{"formula": "Y3AlSe6", "sg": "Cmc2_1", "xc": "r2SCAN meta-GGA", "refractive index for polarisation parallel to the a-axis": 2.606, "refractive index for light polarized along the b axis": 2.546, "n (E ∥ c)": 2.577}
{"formula": "Ho4Sb3Te", "sg": "Pm-3m", "xc": "r2SCAN+rVV10", "formation energy per atom [eV/atom]": -1.4}
{"formula": "Y2MgS4", "sg": "Pnma", "xc": "r2SCAN meta-GGA", "average Bader volume of Y [Å³]": 14.7, "average Bader volume of Mg [Å³]": 6.3, "average Bader volume of S [Å³]": 34.3}
{"formula": "tetragonal perovskite TiSnO3", "sg": "P4mm", "case": "(210) surface, ending in half a plane of SnO over TiO2, from the bulk band edges", "xc": "r2SCAN meta-GGA", "surface EA [eV]": 4.1}
{"formula": "2H-WSe2", "case": "+1.5% shear strain between [11-20] and [0001]", "xc": "r2SCAN+D3(BJ)", "mean nearest-neighbour (NN) spacing [angstrom]": 2.528, "minimum first-shell distance around Se [angstrom]": 2.528, "largest Se–ligand distance in the first coordination shell [angstrom]": 2.529}
{"formula": "film of Ag(111) [Fm-3m] on ZrO2(210) [Pca2_1]", "xc": "r2SCAN+rVV10 with HSE06 band edges", "remark": "this method failed a lab check: a barrier's change between two metals on one substrate", "Schottky barrier height for electrons [eV]": 1.96, "Schottky barrier height for holes [eV]": 3.54}
{"formula": "CsTiO6Cl", "sg": "P312", "case": "+2.4% biaxial strain in the (0001) plane, other dimensions held", "xc": "DFT (PBEsol)", "remark": "doubtful", "average electronic part of the relative permittivity": 4.054, "direction-averaged n(0)": 2.013}
{"formula": "Cu2MgAlTe4", "sg": "I-42m", "xc": "r2SCAN+rVV10", "density of states at the Fermi level [per eV per atom]": 0.62}
{"formula": "ferroelectric orthorhombic HfO2", "case": "titanium-hydrogen pair (Ti_{Hf}–H_{i})", "xc": "HSE06 hybrid DFT", "remark": "some electrons of Ti_Hf–H_i(-6) may be the host's own; Ti_Hf–H_i(-6) may not be converged", "total spin moment for q = -6 [μ_B]": 1}
{"formula": "TaCl4", "sg": "C2/m", "experiment": "volume 24.57 Å³/atom (diffraction)", "xc": "revPBE", "volume [Å³/atom]": 41}
{"formula": "Sr2AuAl", "sg": "R3m", "xc": "r2SCAN+rVV10", "saturation magnetic polarisation J_s [T]": 0.015, "spin polarization at the Fermi level [%]": 12}
{"formula": "AsP", "sg": "P3m1", "case": "sheet, 4 layers", "xc": "rVV10", "cleavage energy E_cl [J/m²]": 0.4}
{"formula": "TaV5Cr6", "sg": "Cmmm", "xc": "r2SCAN meta-GGA", "density of states at the Fermi level [per eV per atom]": 0.91}
{"formula": "SrNiPdSi", "sg": "R3m", "xc": "SOGGA", "formation energy per atom [eV/atom]": -0.6}
{"formula": "CsK2Cr3Te6", "sg": "C2/m", "case": "spins ferromagnetic", "xc": "DFT (PBEsol)", "formation energy per atom [eV/atom]": -0.5}
{"formula": "Sc2CoSi", "sg": "Amm2", "xc": "r2SCAN with spin–orbit coupling", "anisotropy constant K [MJ/m³]": 0.14, "magnetic anisotropy ΔE [meV per magnetic atom]": 0.063}
{"formula": "UFeS3", "sg": "Cmcm", "xc": "EV93", "electronic density of states near the Fermi level (within about 0.2 eV) [states/eV per atom]": 0.959, "spin polarization near the Fermi level [%]": 93.54, "maximum atom-resolved spin moment [μ_B]": 1.939}
{"formula": "a-ZnO-SnO2-WO3 (33 mol% SnO2 and 12 mol% WO3, balance ZnO)", "xc": "r2SCAN+rVV10", "remark": "a learned potential made the glass", "gravimetric density [g/cc]": 6.293, "modulus of elasticity in tension [GPa]": 98.111, "cation coordination number (mean)": 5.013, "average bond distance [angstrom]": 2.007, "formation energy per atom (E_form) [eV/atom]": -1.772}
{"formula": "NbWMo2", "sg": "P4/mmm", "xc": "r2SCAN meta-GGA", "theoretical E_g (with SOC) [eV]": 0.00}
{"formula": "Zr4Al3C6", "sg": "P6_3/mmc", "xc": "HSE06 hybrid DFT", "theoretical electronic band gap [eV]": 0.0}
{"formula": "PtAu2Zn7", "sg": "P3m1", "xc": "r2SCAN meta-GGA", "spectral width of the indefinite-permittivity range [eV]": 0.00, "average interband dielectric loss factor ε″ over the 800–2500 nm band": 50}
{"formula": "Sr2Mg4AlSn3", "sg": "P-4m2", "xc": "r2SCAN meta-GGA", "first-neighbor distance r(Mg–Sn) [angstrom]": 2.78, "first-neighbor distance r(Mg–Al) [angstrom]": 2.87, "first-neighbor distance r(Sr–Mg) [angstrom]": 3.59}
{"formula": "CrB-type PrNi", "experiment": "saturation moment per atom 1.13 μB (bulk magnetization)", "xc": "r2SCAN meta-GGA", "remark": "4f moments left out", "magnetic moment per atom [μB per atom]": 0.0}
{"formula": "Co2Pt4AuCu", "sg": "P4mm", "case": "+3% biaxial strain in the (110) plane, other dimensions held", "xc": "r2SCAN meta-GGA", "theoretical electronic band gap [eV]": 0.0}
{"formula": "Hf4AlGe7", "sg": "C2", "case": "neutral vacancy on the hafnium sublattice (next to 2 Al and 8 Ge), 48-atom cell", "xc": "r2SCAN meta-GGA", "mean outward relaxation of the nearest neighbours around the defect [angstrom]": -0.117, "maximum change in position of a host atom [angstrom]": 0.190}
{"formula": "Lu5Ge3O", "sg": "I4/mcm", "xc": "r2SCAN meta-GGA", "saturation magnetic polarisation J_s [T]": 0.062, "spin polarization at the Fermi level [%]": 79}
{"formula": "Pt3Ge", "sg": "I4/mcm", "case": "holes", "xc": "r2SCAN with spin–orbit coupling", "remark": "The undoped crystal's own electrons and holes change the coefficient by 10 μV/K or more up to 10²¹ per cm³ at 300 K, up to 10²¹ at 600 K and up to 10²¹ at 900 K, and the second set's often at heavier doping and lower temperature too. Those values hang on the overlap, and on giving electrons and holes the same relaxation time. HSE06 gives these bands no gap", "(S²σ/τ)_max at T = 300 K [×10¹⁰ W/(m K² s)]": 24, "(S²σ/τ)_max at T = 600 K [×10¹⁰ W/(m K² s)]": 35, "(S²σ/τ)_max at T = 900 K [×10¹⁰ W/(m K² s)]": 23}
{"formula": "Zn4In15GaO4N16", "sg": "P1", "xc": "r2SCAN+rVV10, with independent particles", "imaginary refractive index k of the film at 193 nm": 1.03, "193 nm refractive index (RI) of the film": 1.99}
{"formula": "TmBi2O4Br", "sg": "P4/mmm", "case": "(1 0 2) surface plane, terminated by O over O and Bi", "xc": "r2SCAN meta-GGA", "shift of the outer O atoms toward the vacuum, relative to the slab midplane [angstrom]": -0.27}
{"formula": "half-Heusler LuNiBi", "sg": "F-43m", "case": "holes", "xc": "HSE06 with spin–orbit coupling", "maximum power factor per unit relaxation time (PF/τ) for Seebeck magnitudes ≥ 100 μV/K at 600 K [×10¹⁰ W/(m K² s)]": 11, "maximum power factor per unit relaxation time (PF/τ) for Seebeck magnitudes ≥ 100 μV/K at 900 K [×10¹⁰ W/(m K² s)]": 17}
{"formula": "Rh5ZnB2", "sg": "Immm", "xc": "r2SCAN meta-GGA", "unscreened Drude plasma energy [eV]": 5.10, "smallest principal value of unscreened ħω_p [eV]": 3.86, "lowest volume plasmon energy E_p [eV]": 23.20, "localized surface plasmon resonance quality factor −ε_1/ε_2 at 633 nm": 0.21, "absorptance averaged over the solar spectrum in the opaque limit [%]": 35, "luminous transmittance T_lum for a 10 nm thin film [%]": 20}
{"formula": "C11H8O3", "sg": "C2/c", "xc": "r2SCAN+rVV10", "average Bader volume of C [Å³]": 10.3, "average Bader volume of H [Å³]": 6.2, "average Bader volume of O [Å³]": 15.3}